DFT results

Task: estimate the r²SCAN+rVV10 result for SnSrNa2Te4 (space group No. 121).
Answer: mean atomic volume 35.3 Å^3/atom

Task: estimate the PET-OMAD-S (machine-learned potential) result for BaLiAs (space group No. 187) (at 1 gigapascals).
Answer: mean atomic volume 25.6 Å^3/atom

Q: What does DFT (LDA) give for ordered InSb0.5As0.5 (space group No. 115)?
A: The mean atomic volume is 30.2 Å^3/atom.

Q: What does DFT-r2SCAN give for NbTl3S4 (space group No. 217)?
A: The mean atomic volume is 28.9 Å^3/atom.

Q: What does r²SCAN+D4 give for HgBi2O4 (space group No. 12)?
A: The mean atomic volume is 17.2 Å^3/atom.

Q: What does r²SCAN+rVV10 give for CsHgScS3 (space group P21/m)?
A: The mean atomic volume is 28.1 Å^3/atom.

Q: What does DFT-PBEsol give for tetragonal lanthanum dicarbide?
A: The mean atomic volume is 16.5 Å^3/atom.
In the lab, LaC2 (I4/mmm) shows a volume of 16.95 Å³/atom (diffraction).

Task: estimate the MACE-MPA-0 (machine-learned potential) result for Cd3S2Te (space group No. 12).
Answer: mean atomic volume 23.9 Å^3/atom

Task: estimate the DFT (LDA) result for antifluorite potassium sulfide.
Answer: mean atomic volume 31.1 Å^3/atom
In experiments on it, the volume is 33.65 Å³/atom (diffraction).

Q: What does DFT-PBE give for rock-salt TiC (space group Fm-3m)?
A: The mean atomic volume is 10.2 Å^3/atom.
Experiment gives it a volume of 10.13 Å³/atom (diffraction).

Task: estimate the DFT-PBEsol result for ZB gallium arsenide.
Answer: mean atomic volume 22.7 Å^3/atom
Experiment gives it a volume of 22.59 Å³/atom (diffraction).

Task: estimate the DFT-PBEsol result for Be7SiN6 (space group Pmn21).
Answer: mean atomic volume 7.2 Å^3/atom

Q: What does DFT (LDA) give for zinc-blende aluminum phosphide (space group No. 216) (at 0.5 gigapascals)?
A: The mean atomic volume is 19.9 Å^3/atom.

Task: estimate the r²SCAN+U+rVV10 result for Mn2F5 (space group No. 4).
Answer: mean atomic volume 12.2 Å^3/atom

Q: What does optB86b-vdW give for P (phosphorus) (space group No. 139)?
A: The mean atomic volume is 15.1 Å^3/atom.
As measured, P (Cmce) has a volume of 19.03 Å³/atom (293 K, diffraction).

Q: What does DFT-r2SCAN give for AuNaGe (space group No. 62)?
A: The mean atomic volume is 20.2 Å^3/atom.
Measurements on AuNaGe (Imm2) find a volume of 20.09 Å³/atom (diffraction).

Q: What does r²SCAN+U give for ThCoI5Br (space group No. 12)?
A: The mean atomic volume is 46.4 Å^3/atom.

Task: estimate the DFT-r2SCAN result for bcc vanadium (at 3 gigapascals).
Answer: mean atomic volume 13.3 Å^3/atom
In the lab, V (Im-3m) at ambient pressure shows a volume of 13.83 Å³/atom (298 K, diffraction).

Task: estimate the r²SCAN+rVV10 result for Ga2Y4Te3 (space group No. 164).
Answer: mean atomic volume 26.2 Å^3/atom

Q: What does DFT-r2SCAN give for MoZrSb (space group No. 139)?
A: The mean atomic volume is 21.2 Å^3/atom.

Q: What does r²SCAN+rVV10 give for AuInTe2 (space group P-42m)?
A: The mean atomic volume is 33.2 Å^3/atom.

Q: What does DFT-PBEsol give for CsCl-type PdMg (space group Pm-3m)?
A: The mean atomic volume is 15.5 Å^3/atom.
As measured, it has a volume of 15.78 Å³/atom (diffraction).

Q: What does DFT-PBEsol give for anatase-type tin dioxide?
A: The mean atomic volume is 13.8 Å^3/atom.
When SnO2 (P42/mnm) is measured, the volume is 11.92 Å³/atom (diffraction).

Q: What does DFT-PBEsol give for α-zirconium?
A: The mean atomic volume is 22.5 Å^3/atom.
Experiment gives it a volume of 23.28 Å³/atom (diffraction).